Computed values

Sr2NbIrO6 (space group Fm-3m, No. 225) was studied in DD-r2SCANH, where its calculated smallest direct gap equals 3.064 eV.
Sr4PbSe5(100) (space group I4/m, No. 87) (19.6-Å-thick slab) was studied in HSE06 hybrid DFT, where its calculated smallest direct gap equals 2.493 eV.
ordered LaTa0.5Nb0.5O4 (space group C2, No. 5) was studied in LC-ωPBE, where its calculated smallest direct gap equals 11.06 eV.
Within mTASK, ScBiS3 (space group R3c, No. 161) (uniaxial strain ε = -1.6% along [1-100]) is found to have a calculated smallest direct gap of 2.649 eV.
HgAsP(11-20) (space group R3m, No. 160) (7.0-Å-thick slab) was studied in HSE06 hybrid DFT, where its calculated smallest direct gap equals 0.683 eV.
CaSc2O4 (calcium scandium oxide) (space group Fd-3m, No. 227) was studied in DFT-LDA, where its calculated smallest direct gap equals 3.886 eV.
SnS2 (stannic sulfide) (space group P4_2/nmc, No. 137) was studied in HSE06+D3(BJ), where its calculated smallest direct gap equals 2.144 eV. Experiment gives SnS2 (P-3m1) a smallest direct gap of 2.88 eV (optical measurement).
Within HSE06 hybrid DFT, Sc2In2YN5 (space group C2/m) is found to have a calculated smallest direct gap of 2.588 eV.
Within HSE06 hybrid DFT, LiCd2InSe4 (space group I-42m) is found to have a calculated smallest direct gap of 2.098 eV.
Li2CdI4 (space group P-42m, No. 111) (+1.2% (001) biaxial strain) was studied in B1WC, where its calculated smallest direct gap equals 3.577 eV.
Within HSE06 hybrid DFT, ordered LiSn0.5Ge0.5S2 (space group I-42m, No. 121) is found to have a calculated smallest direct gap of 2.510 eV.
Within vdW-DF2, GaAlS3(010) (space group Pnma, No. 62) (5.3-Å-thick slab) is found to have a calculated smallest direct gap of 2.097 eV.
Ba2AgLiTe2F2 (space group P-4m2, No. 115) (shear strain of +2.25% between the [001] and [100] directions) was studied in GLLB-SC, where its calculated smallest direct gap equals 3.502 eV.
Within TASK, ordered CdS0.25Se0.75 (space group P-43m, No. 215) is found to have a calculated smallest direct gap of 2.054 eV.
Within DD-r2SCANH, Cs2K2ZnAs2 (space group R-3m, No. 166) is found to have a calculated smallest direct gap of 2.212 eV.
Mg3BN3 (space group P4/mmm) (+2% uniaxial strain along [001]) was studied in mBJ, where its calculated smallest direct gap equals 1.556 eV.
LiF (space group I4/mmm) was studied in HSE06 hybrid DFT, where its calculated smallest direct gap equals 9.483 eV. When LiF (Fm-3m) is measured, the band gap is 13.6 eV (direct).
SiAsH6F (space group R3m) was studied in HSE06+D3, where its calculated smallest direct gap equals 6.129 eV.
Within r2SCAN+rVV10, ZrHf2SSe5 (space group P3m1, No. 156) (uniaxial strain ε = -1% along [11-20]) is found to have a calculated smallest direct gap of 1.127 eV.
Within HSE06@PBE, KBe2BO3F2 (space group R32, No. 155) is found to have a calculated smallest direct gap of 8.163 eV. When KBe2BO3F2 (R32) is measured, the optical gap is 8.43 eV (UV absorption edge).
SrNbNO2 (space group P4mm) (+4.5% shear strain between [100] and [001]) was studied in GW (G0W0 from PBE), where its calculated smallest direct gap equals 3.295 eV. Experiment gives unstrained SrNbNO2 (perovskite, I4/mcm) a band gap of 1.8 eV (powder, UV-vis diffuse reflectance spectroscopy).
Within HSE06 hybrid DFT, In4Ga2P5As (space group P3m1, No. 156) (uniaxial strain ε = +3% along [1-100]) is found to have a calculated smallest direct gap of 0.749 eV, an energy relative to the unstrained cell of 6.968 meV/atom and a uniaxial stress, positive in tension of 2.926 GPa.
Pb3ZnTaNbO9 (space group P3m1, No. 156) was studied in GW (G0W0 from r2SCAN) (remark: doubtful: the step to a band edge, which was taken from another method's bands, may not hold here), where its calculated smallest direct gap equals 4.419 eV.
Within DFT-LDA, LiBiS2 (space group R-3m, No. 166) is found to have a calculated smallest direct gap of 1.184 eV.